In₀.₀₆₂₅Ga₀.₉₃₇₅Sb/Al₀.₀₆₂₅Ga₀.₉₃₇₅Sb, (110) orientation, at the in-plane lattice constant of GaSb; HSE06 + spin-orbit coupling; conduction band step from In₀.₀₆₂₅Ga₀.₉₃₇₅Sb to Al₀.₀₆₂₅Ga₀.₉₃₇₅Sb 0.0723 eV; valence band step from Al₀.₀₆₂₅Ga₀.₉₃₇₅Sb to In₀.₀₆₂₅Ga₀.₉₃₇₅Sb 0.0584 eV; calculated Eg(In₀.₀₆₂₅Ga₀.₉₃₇₅Sb) 0.510 eV; calculated Eg(Al₀.₀₆₂₅Ga₀.₉₃₇₅Sb) 0.640 eV
orthorhombic NaClO4 (Cmcm); DFT-r2SCAN; Pugh's ratio B/G 2.05; longitudinal wave speed cL 4.09 km s⁻¹; shear-wave speed cs 2.22 km s⁻¹; mean sound velocity vm 2.48 km s⁻¹; Debye temperature θD 313 K; κL,min 0.85 W/(m K)
monoclinic HgIn₂SnBr₄ (C2/m, #12); r2SCAN+rVV10 shifted to the HSE06 gap; refractive index in the long-wavelength limit 2.76; high-frequency dielectric constant 7.59; index of refraction at 589 nm 3.27; double refraction at long wavelengths 0.370; birefringence (λ = 589 nm) 0.856; optical absorption edge at 1 μm⁻¹ (direct transitions only) 1.78 eV
triclinic C₃H₂₀Cl₂N₂O₅Pt (P-1, #2), at a pressure of 1.5 GPa; DFT (LDA); calculated smallest direct gap 1.960 eV
rutile GeO2 (P42/mnm), C on O's site; r2SCAN with HSE06 band edges (remark: further charges may be stable); zero-phonon line for hole capture in charge state -1 2.15 eV; E_rel (h⁺ capture at q = -1) 0.80 eV; average phonon energy ⟨ħω⟩ for hole trapping at a defect of charge -1 71 meV; lower bound on the Huang–Rhys factor S for hole capture in charge state -1 11.4; classical nonradiative hole-trapping barrier (defect charge -1 before capture) 0.57 eV; peak photon energy emitted if hole capture by the -1 charge state is radiative 1.35 eV
W2RuCu (Cmmm); DFT-PBEsol; mean atomic volume 14 Å3/atom
triclinic AlVO₄ (P-1, #2), aluminum vacancy defect, 2i site at (0.46, 0.38, 0.71); r2SCAN with HSE06 band edges (remark: further charges may be stable); (−/2−) level relative to the valence band maximum 2.05 eV; (−/2−) level's depth below the conduction band minimum 2.67 eV; (2−/3−) level relative to the valence band maximum 2.23 eV; (2−/3−) level's depth below the conduction band minimum 2.49 eV
monoclinic MgCd₂ZnSO₃ (Pm, #6), uniaxially strained by +0.8% along [010]; SevenNet-0 (machine-learned potential); mean atomic volume 16 Å3/atom
NiAs-type NiTe (P6₃/mmc, #194); DFT-r2SCAN; mean atomic volume 18 Å3/atom; vs experimental value: volume = 18.15 Å³/atom (diffraction)
Ba2Sr4Sb3O2 (I4/mmm); r2SCAN+rVV10; bare intraband plasma frequency ħω_p 1.73 eV; lowest unscreened intraband plasma energy over electric-field directions 0.63 eV; energy of the lowest-lying plasmon 1.09 eV; transparency bandwidth above the plasmon resonance 1.25 eV; solar absorptance at zero transmittance 75 %; visible light transmission (VLT) through a 10 nm film 82 %
RbGd2CuSe4 (Cmcm); r2SCAN+rVV10 and PBEsol; high-frequency dielectric constant 8.03; lattice contribution to the permittivity ε_latt 7.33; n 2.83; birefringence 0.319; R (below Eg) 0.229; optical polarizability 35.4 Å³ per formula unit
monoclinic AgZnPO₄ (P2₁, #4), silver self-interstitial, equilibrated with the crystal's decomposition phases; r2SCAN with HSE06 band edges; defect formation energy with EF halfway between the VBM and CBM 1.07 eV
tetragonal La₂ZrIrP₂O₂ (P-4m2, #115); DFT-r2SCAN; mean atomic volume 19 Å3/atom
rhombohedral In₆Al₂P₇Sb (R3m, #160), lead dopant on an indium site (site 2 of 6), on 1 of 18 sublattice sites; DFT-HSE06; substitution energy 1.9 eV
rhombohedral MgPt₃(SO₄)₆ (R3, #146); DFT-r2SCAN; average phonon frequency of the Mg atoms 276 cm-1; average phonon frequency of the Pt atoms 162 cm-1; average phonon frequency of the S atoms 671 cm-1; average phonon frequency of the O atoms 520 cm-1
triclinic C₁₈H₁₀Cl₂O₂ (P-1, #2); DFT-HSE06; calculated smallest direct gap 2.91 eV; calculated fundamental gap including spin–orbit effects 2.91 eV